DFT results

tetragonal Ga₂SiSe (space group I4̄2d, no. 122), (110) slab, top layer Ga, then SiSe; DFT-r2SCAN; Ga surface-atom displacement along the outward normal, referenced to the slab center -0.53 Å
hcp La (space group P63/mmc); DFT-r2SCAN; elastic tensor component C11 33.8 GPa; elastic tensor component C12 16.6 GPa; elastic tensor component C13 17.4 GPa; elastic tensor component C33 46.2 GPa; elastic tensor component C44 4.2 GPa
LiGaSe2 (space group I-42d); PET-OMat-S+D3(BJ) (machine-learned potential); volume per atom 22.8 Å³/atom [expt.: LiGaSe2 (Pna21): volume = 22.98 Å³/atom (diffraction)]
Pd2AuTe4 (space group C2/m); r²SCAN+rVV10; elastic tensor component C11 86.7 GPa; elastic tensor component C12 55.4 GPa; elastic tensor component C13 60.5 GPa; elastic tensor component C22 113 GPa; elastic tensor component C23 67.3 GPa; elastic tensor component C33 106 GPa
orthorhombic Nb₂V₃Mo₃ (space group Immm, no. 71); DFT-r2SCAN; Re(ε) at 633 nm -5.0; imaginary part of the relative permittivity at 633 nm 30
SrTiVO5 (space group C2/c); r²SCAN+U; effective density of states for holes at T = 300 K 7e+19 cm⁻³; energy separation to the next valence band of the same spin 0.32 eV; energy separation between the spin-up and spin-down valence-band maxima 2.58 eV
YPd5In2 (space group I4/mmm); DFT-r2SCAN; elastic tensor component C11 183 GPa; elastic tensor component C12 96.9 GPa; elastic tensor component C13 117 GPa; elastic tensor component C33 177 GPa; elastic tensor component C44 72.0 GPa; elastic tensor component C66 54.9 GPa
La2NiRu2 (space group Immm); DFT-r2SCAN; average Bader charge of La 1.26 e; average Bader charge of Ni -0.60 e; average Bader charge of Ru -0.96 e
tetragonal Ga₄GeSb₂Te (space group I4̄2m, no. 121), Ge-on-Sb antisite defect (GeSb); r²SCAN+rVV10 with HSE06 band edges; (0/−1) level relative to the valence band maximum 0.01 eV; (0/−1) level's depth below the conduction band minimum 0.90 eV
triclinic C₁₂H₁₅ClO₃ (space group P1̄, no. 2); r²SCAN+rVV10; elastic tensor component C44 6.5 GPa; elastic tensor component C55 18.3 GPa; elastic tensor component C66 6.3 GPa; elastic tensor component C14 0.9 GPa; elastic tensor component C15 8.7 GPa; elastic tensor component C16 0.5 GPa
orthorhombic Ba₃SrO₄ (space group Cmmm, no. 65), Sr-on-Ba antisite defect (SrBa), site 4f at 0.25 0.25 0.5; r²SCAN with HSE06 band edges (remark: Its formation energy is below zero at every Fermi level, so either the crystal takes up this defect in bulk, or a competing phase that would limit it isn't listed); number of unpaired spins in charge state +1 1; number of unpaired spins in charge state 0 0.00
1T-zirconium(IV) selenide, on the r2SCAN+rVV10 structure; evGW0; theoretical energy gap 1.30 eV [expt.: optical gap = 1.2 eV (nominal composition, actually Se-deficient, optical measurements)]